First-principles data

With r2SCAN+rVV10, we obtain for cubic Al(100) on cubic HoS(100) a work of separation of 1.35 J m-2, a shortest nearest-neighbour distance across the interface of 3.02 Å and a contact potential difference Φ(Al) − Φ(HoS) of 1.88 eV.
Calculations on glassy germanium-silicon-tellurium-selenium (29 at.% Ge, 13 at.% Si, 42 at.% Te and 16 at.% Se) with r2SCAN+rVV10 (remark: a learned potential made the glass; this method failed its lab check; its conductivities tend to be low) yield a thermal conductivity (Allen-Feldman, 300 K) of 0.138 W/(m K) and a thermal diffusivity α at room temperature of 0.112 mm²/s.
With PBEsol, we obtain for RuPtAl2 (P4/mmm) a wavenumber of the lowest-lying optical phonon at the Brillouin zone centre (negative if imaginary) of 135.7 cm-1, a R at 589 nm of 50.68 %, a refractive index at 589 nm of 3.244, an extinction coefficient k at 589 nm of 2.881 and a refractive index at 193 nm of 2.318.
With r2SCAN+rVV10 with HSE06 band edges, we obtain for trigonal Ge2Sb2Te5(0001) on top of orthorhombic Sc2S3(001) a valence band discontinuity ΔEv (positive if higher in Ge2Sb2Te5) of 0.92 eV and a conduction band discontinuity ΔEc (positive if higher in Ge2Sb2Te5) of -0.68 eV.
With PBEsol, we obtain for magnesium aluminum oxide (Mg3Al2O6) (R3m) (lattice fixed to that of Mg3Ga2O6) a wavenumber of the lowest-lying optical phonon at the Brillouin zone centre (negative if imaginary) of 85.15 cm-1, a one-third of the trace of the high-frequency dielectric tensor of 3.260, a n_avg (long-wavelength limit, mean over directions) of 1.806 and a ne − no of -0.033.
Calculations on SiPN3 (P21) with r2SCAN yield an electron DOS mass of 2.42 m_e, a m*_DOS,h of 3.49 m_e, a smallest splitting between the lowest and next conduction bands near the conduction band minimum of 0.00 eV, a lightest principal electron mass of 0.31 m_e, an electron effective mass in the heaviest direction of 2.53 m_e and an energy separation between the CBM and the opposite-spin conduction band edge of 0.00 eV.
With r2SCAN, we obtain for the Mg-Hf-Rh compound MgHfRh2 (P4/mmm) a real permittivity ε′ at 633 nm of -1.2 and an ε″(633 nm) of 20.
Calculations on caesium lead fluoride (R3c) with r2SCAN shifted to the HSE06 gap yield a refractive index in the long-wavelength limit of 1.69, an optical permittivity ε_opt of 2.84, a refractive index at 589 nm of 1.72, a static electronic birefringence of 0.003, a birefringence at a wavelength of 589 nm of 0.003 and a Vd of 31. When CsPbF3 (Pm-3m) is measured, the refractive index is 1.599 (powder, at 589 nm, grain immersion).
Calculations on a Zn_Cu center in LiCuCO3 (P21/c) with r2SCAN with HSE06 band edges yield a spectral width of the emission at room temperature (e⁻ capture, initial q = +1) of 0.65 eV.
With r2SCAN+rVV10, we obtain for Y2PdTe (R-3m) an EFG Vzz (Te) of 5.38 ×10²¹ V/m² and an EFG asymmetry (Te) of 0.00.
Calculations on yttrium magnesium platinum silicide (Y2MgPt4Si3) (P-4m2) with r2SCAN yield a rigidity modulus of 40.3 GPa, an E of 111 GPa, a Poisson's coefficient ν of 0.37, a ρ_calc of 10 g cm⁻³, an inverse volume compressibility of 146 GPa and a universal anisotropic index of 1.5.
With r2SCAN+U, we obtain for bismuth manganese rhodium oxide (BiMnRhO6) (P42nm) an EFG Vzz (Bi) of 14.9 ×10²¹ V/m², an EFG asymmetry (Bi) of 0.72, an abs(CQ) for Bi of 153 MHz, a maximum bismuth nuclear quadrupole resonance (NQR) frequency of 24.3 MHz, an EFG Vzz (Mn) of 2.17 ×10²¹ V/m² and an EFG asymmetry (Mn) of 0.75.
With r2SCAN, we obtain for the La-Rh-Zn compound La3Rh2Zn (P4/mmm) an ε2^inter(3 eV) of 13 and an ε2^inter(5 eV) of 9.8.
With r2SCAN+rVV10, we obtain for cubic FeRh(111) on InSe(0001) (P63/mmc) (remark: this method failed a lab check: work of separation) a work of separation of 1.14 J m-2.
Calculations on the Ba-Pd-Sn compound BaPd2Sn (P63/mmc) with r2SCAN yield an E_compound − E_competing phases of 25 meV atom⁻¹ and a total density of states (TDOS) at EF of 0.58 per eV per atom.
Calculations on Cu2MgSiSe2S2 (C2) with r2SCAN yield a rigidity modulus of 29 GPa and an E of 77 GPa.
With PET-OMat-S (machine-learned potential), we obtain for the Au-Pd-Al compound AuPd2Al4 (Cmmm) an E_form of -0.62 eV atom⁻¹.
Calculations on BeHg4SSe4 (R3m) with MACE-MPA-0 (machine-learned potential) yield an elastic stiffness c44 of 12.83 GPa, a ν (Hill average) of 0.371, a polycrystalline P-wave velocity of 3.032 km s⁻¹, an aggregate shear-wave velocity VS of 1.375 km s⁻¹ and an elastic Debye temperature θD of 153.3 K.
Calculations on a Vac_U center in barium calcium uranium oxide (Ba2CaUO6) (C2/m) (growth conditions giving the lowest defect formation energy) with r2SCAN with HSE06 band edges (remark: further charges may be stable) yield a ΔEf(q = -2) with the Fermi energy at the VBM of 10.58 eV, a ΔEf(q = -3) with the Fermi energy at the VBM of 13.40 eV, a ΔEf(q = -4) with the Fermi energy at the VBM of 15.89 eV and a ΔEf(q = -6) with the Fermi energy at the VBM of 21.73 eV.
Calculations on Nb2MoIr (Fm-3m) with LDA yield a density of states N(E) averaged over approximately EF ± 0.2 eV of 0.844 states/eV per atom, a Fermi velocity averaged over the Fermi surface of 4.092 10⁵ m/s, a G_VRH of 100.1 GPa, an E_Hill of 267.1 GPa, an elastic stiffness c11 of 396.7 GPa and an elastic stiffness c12 of 203.2 GPa.
With HSE06, we obtain for manganese vanadium chloride (Mn2VCl6) (C2/m) a calculated minimum vertical gap between the valence and conduction bands of 3.62 eV.
Calculations on rubidium lithium titanium sulfide (Rb2Li2TiS4) (P42/mcm) with r2SCAN+rVV10 yield a m* of holes parallel to the (001) plane of 1.5 m_e and a hole eff. mass (c direction) of 1.1 m_e.
With r2SCAN+rVV10, we obtain for ThTe2I2 (C2/m) (evaluated at temperature T = 600 K) a lattice thermal conductivity of 0.41 W/(m K), an isotopically pure lattice thermal conductivity of 0.41 W/(m K), a lattice thermal conductivity κL for 100 nm grains of 0.35 W/(m K), a phonon thermal diffusivity Dph of 0.40 mm²/s, a heat capacity at constant volume (Cv) of 1.03 MJ/(m³ K) and a heat-capacity-weighted anharmonic linewidth (% of frequency) of 5.1.
Calculations on the La-Ni-Pt-Sn compound La3NiPt2Sn3 (P-62m) with r2SCAN yield a density of states at the Fermi level with spin-orbit coupling of 0.33 per eV per atom.